First-principles data

With GW (G0W0 from r2SCAN), we obtain for monoclinic GaAl3N4 (Pm) a calculated band gap Eg of 5.53 eV. Measurements on Al0.75Ga0.25N (alloy, wurtzite, P63mc) find a band gap of 5.25 eV (film, 300 K, deep-UV photoluminescence). Calculations on tetragonal Mg2SnGeAs4 (I-4) with DFT (r2SCAN) yield a theoretical density of 4.289 g cm⁻³, a mean distance to the closest neighbouring atom of 2.507 angstrom, a length of lattice vector a of 6.017 angstrom, a c lattice constant of 11.54 angstrom, a mean Ge–neighbor distance (4 nearest neighbors) of 2.441 angstrom and a mean Sn–neighbor distance (4 nearest neighbors) of 2.617 angstrom. With r2SCAN+rVV10, we obtain for hexagonal Ba2NiPdSb2 (P-6m2) an unsigned on-site spin magnetic moment (Ni, w/ SOC) of 0.47 μB and a total spin magnetic moment with spin-orbit coupling of 0.59 μB per formula unit. Calculations on rhombohedral Sn4As3 (R-3m) with r2SCANh (remark: the same as without the splitting, since it is a metal in r²SCANh) yield a top Γ-point phonon frequency ν_max with the long-range dipole-dipole (LO-TO) correction of 178 1/cm. With r2SCAN+rVV10, we obtain for monoclinic ZnRuF7 (C2/m) a mean atomic volume of 12.5 Å3/atom. With DFT (r2SCAN), we obtain for orthorhombic Na3RhH6 (Pnma) a minimum rhodium–hydrogen bond distance d_min of 1.64 angstrom and a minimum sodium–hydrogen bond distance d_min of 2.14 angstrom. With hybrid DFT (HSE06), we obtain for a (110)-oriented tetragonal MgSc2Fe surface (P4/mmm) (d_slab = 11.0 Å) a WF of 3.48 eV. Calculations on a (001)-oriented monoclinic Zn2Sn2Sb3As surface (C2) (half a layer of Sb termination above Zn, from the bulk band edges) with hybrid DFT (HSE06) yield a surface ionization potential of 4.63 eV.